Simulation summary

* OsSbAs in P2₁/c: HSE06 hybrid DFT calculated band gap E_g 0.98 eV
* zinc-blende cadmium telluride, +2.4% strain along the [110] axis, no transverse cell relaxation: HSE06 hybrid DFT calculated band gap E_g 1.44 eV; vs experiment: unstrained CdTe (F-43m): band gap 1.4 eV (298 K, direct)
* wurtzite mercuric selenide, in the CdSe lattice: PBE0 calculated band gap E_g 0.00 eV; vs experiment: unstrained HgSe (F-43m): band gap 0.0 eV (zero-gap material)
* bismuth beryllium oxide (Bi₂Be₂O₅) in C2/c: HSE06 hybrid DFT calculated band gap E_g 3.47 eV
* rutile stannic oxide, 1.5 GPa: HSE06 hybrid DFT calculated band gap E_g 2.72 eV; vs experiment: SnO2 (P42/mnm) at ambient pressure: band gap 3.6 eV (300 K, optical)
* lead bismuth oxyiodide in I4mm: HSE06 hybrid DFT calculated band gap E_g 2.58 eV; vs experiment: PbBiO2I (alloy, I4/mmm): band gap 2.34 eV (optical absorption)
* thorium uranium phosphide (ThUP₂) in R-3m: DFT (PBE) calculated band gap E_g 0.00 eV
* ZnBa₂O₂Te in P4/mmm: HSE06 hybrid DFT calculated band gap E_g 0.94 eV
* TiGe₂TeF₆ in Amm2: HSE06 hybrid DFT calculated band gap E_g 1.49 eV
* calcium metaantimonate in P-31m, in the PbSb₂O₆ lattice: PBE0@PBE calculated band gap E_g 5.09 eV; vs experiment: unstrained CaSb2O6 (layered structure, P-31m): band gap 3.6 eV
* LiGe₂ICl₄ in C2: rev-vdW-DF2 calculated band gap E_g 2.96 eV
* lithium zinc nitride in F-43m, (111) biaxial strain, ε_∥ = +3%, ε_⊥ = 0: PBE0@PBE (remark: doubtful: a single step from semilocal orbitals may not be sound here) calculated band gap E_g 2.07 eV; vs experiment: unstrained LiZnN (F-43m): band gap 1.98 eV (photoacoustic spectroscopy)
* SeBr2Cl2 in I-42m: HSE06 hybrid DFT calculated band gap E_g 3.23 eV
* C15 Zn₂Zr, uniaxial strain ε = -2% along [001]: r2SCAN meta-GGA calculated band gap E_g 0.00 eV; vs experiment: unstrained Zn2Zr (cubic Laves, MgCu2 type, Fd-3m): band gap 0 eV (a metal, no gap)
* copper iron fluoride (CuFeF₅) in P-1: HSE06 hybrid DFT calculated band gap E_g 4.55 eV
* ScPO4 in Cmcm: HSE06 hybrid DFT calculated band gap E_g 5.43 eV; vs experiment: ScPO4 (I41/amd): optical gap 7.5 eV (powder, exciton peak in VUV luminescence excitation spectrum)
* scandium indium nitride (Sc₂InN₃) in P-3m1: r2SCAN0 calculated band gap E_g 3.18 eV
* CsSbSe₂ in P2₁/c: G0W0 with spin-orbit coupling calculated band gap E_g 2.37 eV
* W2MoTe2Se4 in Amm2: HSE06 hybrid DFT calculated band gap E_g 1.63 eV
* cesium antimony bromide in P-3m1: r2SCAN+rVV10 calculated band gap E_g 2.01 eV; vs experiment: optical gap 2.5 eV (layered vacancy-ordered perovskite, powder, UV-vis reflectance)
* ordered In₀.₅Ga₀.₅F₂ in Cmcm: HSE06 hybrid DFT calculated band gap E_g 3.66 eV
* titanium molybdenum nitride (TiMoN) in I-4m2: DFT-LDA calculated band gap E_g 0.00 eV
* zircon-type yttrium orthophosphate: HSE06 hybrid DFT calculated band gap E_g 7.96 eV; vs experiment: optical gap 8.55 eV (powder, 7 K, exciton peak in VUV luminescence excitation spectrum)
* lithium lutetium oxide (LiLuO₂) in I4₁/amd: HSE06 hybrid DFT calculated band gap E_g 5.89 eV
* rubidium bismuth hafnium oxide (RbBiHf₂O₆) in Pmc2₁: r2SCAN meta-GGA calculated band gap E_g 4.33 eV
* Cd₄P₅I in I-4: HSE06 hybrid DFT calculated band gap E_g 1.98 eV
* Fe2SiSe4 in Pnma: r2SCAN+rVV10 calculated band gap E_g 0.45 eV; vs experiment: band gap 0.66 eV (olivine-type orthorhombic, diffuse reflectance spectroscopy)
* intermetallic SrPt in P6₃/mmc: r2SCAN meta-GGA calculated band gap E_g 0.00 eV
* cesium lutetium bromide (Cs₃LuBr₆) in Fm-3m: PBE0@PBE calculated band gap E_g 5.97 eV
* scandium iron ruthenium boride (Sc₂FeRu₅B₂) in P4/mbm: r2SCAN meta-GGA calculated band gap E_g 0.00 eV
* cubic SrF2 in Fm-3m, -0.8% biaxial strain in the (001) plane: HSE06@PBE calculated band gap E_g 9.12 eV
* gallium(II) sulfide in R-3m, two-dimensional crystal, 3-layer: DFT-LDA calculated band gap E_g 1.56 eV; vs experiment: GaS (3-layer polytype, R-3m): band gap 2.55 eV (film, room-temperature photoluminescence)